Q: What does DFT (r2SCAN) give for monoclinic Cs3ErTe3 in C2/m (remark: 4f moments left out)?
A: The magnetic moment per atom is 0.00 μ_B/atom.

Q: What does DFT (r2SCAN) give for orthorhombic CaZn2AlSi in Imm2?
A: The density of states at the Fermi level is 0.20 per eV per atom.

Task: estimate the DFT (r2SCAN) result for tetragonal Ba2RhAu3Sn4 in P-4m2.
Answer: principal component of the electric field gradient at the barium site 1.64 ×10²¹ V/m², Ba-site field-gradient asymmetry parameter 0.24, Ba quadrupolar coupling magnitude 9.36 MHz, highest-frequency Ba NQR line 4.72 MHz, principal component of the electric field gradient at the rhodium site 3.14 ×10²¹ V/m² and Rh-site field-gradient asymmetry parameter 0.00

Task: estimate the DFT (r2SCAN) result for cubic U3Pd3Sb4 in I-43d.
Answer: B_0 95 GPa

Q: What does DFT (PBEsol) give for tetragonal Si2CGe in I-42d (-2.25% (001) biaxial strain, out-of-plane dimension fixed)?
A: The ΔE vs. the undeformed cell is 15.57 meV/atom and the average in-plane stress (σ_xx + σ_yy)/2 (tensile > 0) is -7.740 GPa.

Task: estimate the vdW-DF-C09 result for trigonal Na2MnF6 in P-31m (remark: doubtful).
Answer: hole effective mass (harmonic mean over directions) 6.438 m_e

Q: What does r²SCAN+rVV10 and r²SCAN give for orthorhombic CsBr3 in Pnma?
A: The hole Fröhlich coupling constant is 7.24 and the mean energy of the longitudinal polar phonons is 14 meV.

Q: What does r²SCAN+rVV10 shifted to the HSE06 gap give for tetragonal Cs2CeSe2Cl2 in I4/mmm?
A: The index of refraction at 589 nm for light polarized perpendicular to the c-axis is 2.60 and the refractive index n in the crystallographic c direction at λ = 589 nm is 1.96.

Q: What does hybrid DFT (HSE06) give for α-Mg2C3 (P = 12 GPa)?
A: The computed E_g is 2.33 eV.

Q: What does r²SCAN+D3(BJ)-ATM give for tetragonal Ta2RhSi2 in P4/mbm?
A: The atomic volume is 14.6 Å³/atom.

Q: What does hybrid DFT (HSE06) give for Hf2MoO6 in P-1?
A: The magnitude of the largest Mo magnetic moment within atomic spheres is 1.12 μB.

Task: estimate the r²SCAN+SOC result for tetragonal LiCaPaF8 in I-4.
Answer: SOC-induced valence-band spin splitting 11 meV and CB spin splitting 8 meV

Task: estimate the PET-OMat-S+D3(BJ) (machine-learned potential) result for triclinic C14H12Cl6Si2 in P-1.
Answer: atomic volume 13.3 Å³/atom
In experiments on C14H12Cl6Si2 (P-1), the volume is 13.78 Å³/atom (293 K, diffraction).

Task: estimate the DFT (r2SCAN) result for orthorhombic LaAuAl in Pnma.
Answer: ρλ product along the least favorable axis 21.5 ×10⁻¹⁶ Ω m²

Task: estimate the DFT (r2SCAN) result for Mg3Ni2Ge in Fd-3m.
Answer: principal component of the electric field gradient at the magnesium site -1.37 ×10²¹ V/m², Mg-site field-gradient asymmetry parameter 0.16, Mg quadrupolar coupling magnitude 6.58 MHz, highest-frequency Mg NQR line 1.96 MHz, principal component of the electric field gradient at the nickel site -3.02 ×10²¹ V/m² and Ni-site field-gradient asymmetry parameter 0.00

Q: What does r²SCAN+rVV10 give for PtS2 monolayer contacted by Nb(110) (remark: the sheet didn't stay whole)?
A: The unrelaxed interfacial cleavage energy is 5.44 J m-2, the monolayer–substrate separation is 1.82 Å, the WF of the contact is 4.71 eV and the ΔE_vac on adding the sheet is 0.907 eV.

Q: What does r²SCAN+rVV10 give for trigonal Rb3MgHg2Cl9 in P-3m1?
A: The mean Bader effective charge Q_B of Rb is 0.89 e, the mean Bader effective charge Q_B of Mg is 1.74 e, the mean Bader effective charge Q_B of Hg is 0.98 e and the mean Bader effective charge Q_B of Cl is -0.71 e.

Q: What does DFT (r2SCAN) give for cubic Cr2Ru in Fd-3m?
A: The elastic stiffness constant C11 is 408 GPa, the elastic stiffness constant C12 is 208 GPa and the elastic stiffness constant C44 is 150 GPa.

Q: What does DFT (r2SCAN) give for tetragonal Ti2Pt2AlSb in I-42d (at 600 kelvin)?
A: The median mean free path Λ of thermal energy carriers is 76 nm, the median speed of heat-carrying phonons is 2.5 km s⁻¹ and the median relaxation time of heat-carrying phonons is 23 ps.

Task: estimate the DFT (r2SCAN) result for tetragonal LuNi2Ge2 in I4/mmm.
Answer: imaginary dielectric function ε_2 (interband only) at 3 eV 10 and imaginary dielectric function ε_2 (interband only) at 5 eV 8.3

Q: What does r²SCAN+rVV10 give for monoclinic C8H16N2S4 in P2_1/c?
A: The computed E_g is 3.42 eV.

Task: estimate the DFT (r2SCAN) result for Fe2Al in Pnma.
Answer: atomic volume 12.4 Å³/atom

Task: estimate the r²SCAN+U ΔSCF, scaled to measurement result for trigonal SrAl2Ge2O8 in P-3.
Answer: estimated lowest 4f→5d absorption energy of Ce³⁺ 4.13 eV

Q: What does DFT (r2SCAN) give for monoclinic Ba2Sr in Cm?
A: The magnetization is 0.005 T and the degree of spin polarisation at the Fermi energy is -17 %.

Task: estimate the DFT (r2SCAN) result for amorphous La2O3-GeO2-TiO2-Ta2O5 (35.1 mol% TiO2, 20.1 mol% La2O3 and 9.7 mol% Ta2O5, balance GeO2) (remark: a learned potential made the glass).
Answer: static dielectric constant ε_0 18.898

Q: What does DFT (r2SCAN) give for monoclinic Sr2PtInO6 in P2_1/c?
A: The ratio of bulk modulus to shear modulus is 2.70, the compressional wave velocity is 5.63 km s⁻¹, the transverse sound velocity is 2.80 km s⁻¹, the Debye-averaged speed of sound is 3.14 km s⁻¹, the θ_D is 396 K and the minimum phonon thermal conductivity is 1.1 W m⁻¹ K⁻¹.

Q: What does vdW-DF3-opt2 give for tetragonal ScPt2Cu in P4/mmm (keeping the ScPt2Hg lattice)?
A: The density of states within about 0.2 eV of the Fermi energy is 0.206 states/eV per atom and the average band velocity magnitude at E_F is 5.402 10⁵ m/s.

Task: estimate the DFT (r2SCAN) result for triclinic Ba2B2O5 in P-1.
Answer: distance to the convex hull 9 meV/atom, cohesive energy of the solid 6.38 eV atom⁻¹ and volumetric mass density 4.40 g cm⁻³

Task: estimate the DFT (r2SCAN) result for Sc3Zr in Pmmn.
Answer: elastic stiffness constant C11 106 GPa, elastic stiffness constant C12 40.2 GPa, elastic stiffness constant C13 40.2 GPa, elastic stiffness constant C22 116 GPa, elastic stiffness constant C23 43.7 GPa and elastic stiffness constant C33 114 GPa

Q: What does a learned potential give for amorphous Si0.82Y0.18OxNy (N/(N+O) = 0.09)?
A: The specific mass is 2.805 g cm⁻³, the number density of atoms is 70.329 atoms/nm³ and the coordination number averaged over all cations is 4.376.

Q: What does r²SCAN+rVV10 give for ε-GaSe(0001) grown on rhombohedral NaScO2(0001)?
A: The work of separation W_sep is 0.281 J m-2, the smallest cross-interface atomic separation is 3.11 Å and the interface dipole (ID) is 1.64 eV.

Q: What does hybrid DFT (HSE06) give for cubic SiC2N4 in Pn-3m (+2.4% isotropic strain within the (111) plane)?
A: The atomic volume is 20.4 Å³/atom.